Fe2KSe2 in I4/mmm by DFT-r2SCAN => density of electronic states g(E) within roughly 0.4 eV on either side of the Fermi level 0.592 states/eV per atom, spin polarization near the Fermi level -40.58 %, largest atomic spin magnetic moment 3.068 μ_B
Rb2MoO2F4 in Ama2 by r²SCAN shifted to the HSE06 gap => RI (long-wavelength limit) 1.67, optical dielectric constant 2.78, refractive index at 589 nm 1.69, long-wavelength birefringence 0.186, 589 nm birefringence 0.206, νd 38
CoAsS in Pca21 by DFT-r2SCAN (remark: signs depend on the cell's orientation) => piezoelectric coefficient d15 -1.1 pC/N, piezoelectric coefficient d24 -0.3 pC/N, piezoelectric coefficient d31 -0.4 pC/N, piezoelectric coefficient d32 0.2 pC/N, piezoelectric coefficient d33 0.4 pC/N
cubic perovskite cesium lead trichloride, at the r2SCAN+rVV10 geometry by QSGW => theoretical bandgap energy 4.6 eV
indium monotelluride (InTe) in R3m, As_Te, 3a site at (0, 0, 0.49) by DFT-HSE06 => (0/-) defect level above the top of the valence band 0.03 eV, (0/-) defect level below the bottom of the conduction band 0.99 eV
Na2Pb2OsO6 in C2/m by DFT-HSE06 => theoretical Eg (one spin channel) 1.57 eV
C8H14K2O12 in P21/c by r²SCAN+rVV10 => elastic modulus c11 51.5 GPa, elastic modulus c12 9.5 GPa, elastic modulus c13 13.5 GPa, elastic modulus c22 37.6 GPa, elastic modulus c23 17.7 GPa, elastic modulus c33 30.5 GPa
Sm4Si2O7Se3 in I41/amd by DFT-r2SCAN => electric field gradient Vzz at Si -2.78 ×10²¹ V/m², EFG asymmetry (Si) 0.95
Ni3Rh3Zn in R-3 by DFT-r2SCAN => saturation magnetisation μ_0M_s 0.58 T, spin polarization at the Fermi level -51 %
Sc4Pd3Ga16 in P4/mmm by DFT-r2SCAN => worst-axis ρ0λ 42.5 ×10⁻¹⁶ Ω m²
MgIn2S4 in Imma, bands: hse06, direction: fastest, kelvin: 300, field: 100, length: 50 by ensemble Monte Carlo (on r²SCAN's valleys corrected by HSE06) => electron drift mobility in the field direction from Monte Carlo simulation 500 cm²/(V s)
Ca3Pd4Ge4 in Immm by DFT-r2SCAN => √⟨u_a²⟩ of Ca at 298 K 0.103 Å, root-mean-square displacement of calcium atoms along b at 298 K 0.109 Å, rms vibrational amplitude of calcium in the c direction at 298 K 0.106 Å, √⟨u_a²⟩ of Pd at 298 K 0.112 Å, root-mean-square displacement of palladium atoms along b at 298 K 0.095 Å, rms vibrational amplitude of palladium in the c direction at 298 K 0.095 Å
Mn3SnH in Pm-3m by DFT-r2SCAN => elastic shear modulus 66 GPa, modulus of elasticity 158 GPa
AgAu2In in P4/mmm by PET-OMAD-S (machine-learned potential) (remark: doubtful: it relaxed to a cell whose proportions differ from the given one's by over 8%) => polycrystalline shear modulus in the Voigt-Reuss-Hill approximation 16.03 GPa, Young's modulus E in the Hill approximation 45.94 GPa, C11 131.0 GPa, C12 97.68 GPa, C13 109.1 GPa, C33 132.3 GPa
Ca2ZnO3 in Cmc21 by r²SCAN+D3(BJ) => average electron effective mass 0.42 m0
M'-type lutetium tantalate, V_Ta (q = 0), Ta-rich by DFT-r2SCAN => formation energy before geometry optimization 18.95 eV, change in total magnetization 1 μ_B
ScPt3 on Ga2AsP(001) by DFT-r2SCAN => interfacial energy σ 0.38 J m⁻²
YScSe2 in R3m by DFT-r2SCAN => colour parameter L* 71, colour parameter a* 3, color parameter b* 28, CIELAB chroma C* 28
cobalt dioxide (CoO2) in Pnma by r²SCAN+U => V/N 10 A^3/atom [experimental value: CoO2 (Cm): volume = 10.12 Å³/atom (diffraction)]
Ca3Fe2Si3O12 in Ia-3d by DFT-HSE06 => theoretical bandgap energy 3.9 eV
CeNiSn in P63/mmc by DFT-r2SCAN => N_5d(EF) of Ce in states/(eV·Ce atom) 0.52, N_4f(EF) of Ce in states/(eV·Ce atom) 1.39, N_3d(EF) of Ni in states/(eV·Ni atom) 0.73, N_5s(EF) of Sn in states/(eV·Sn atom) 0.010, N_5p(EF) of Sn in states/(eV·Sn atom) 0.61
BaScF5 in C2/c by DFT-r2SCAN => theoretical minimum direct energy gap 6.60 eV
LaYInAl in F-43m by DFT-r2SCAN => N_5d(EF) of La in states/(eV·La atom) 0.43, N_4f(EF) of La in states/(eV·La atom) 0.090, N_4d(EF) of Y in states/(eV·Y atom) 0.49, N_5s(EF) of In in states/(eV·In atom) 0.054, N_5p(EF) of In in states/(eV·In atom) 0.18, N_3p(EF) of Al in states/(eV·Al atom) 0.21
tetragonal Cu2S, erbium-on-copper substitution by r²SCAN with HSE06 band edges (remark: further charges may be stable) => zero-phonon transition energy for hole capture by the q = 0 defect 1.37 eV, lattice relaxation energy for hole capture by the 0 charge state 0.16 eV, avg. phonon energy (h⁺ capture at q = 0) 24 meV, Huang–Rhys factor (lower bound) for hole capture in the 0 charge state 6.9, classical hole capture barrier (q = 0) 2.25 eV, emission peak energy for radiative hole capture in charge state 0 1.21 eV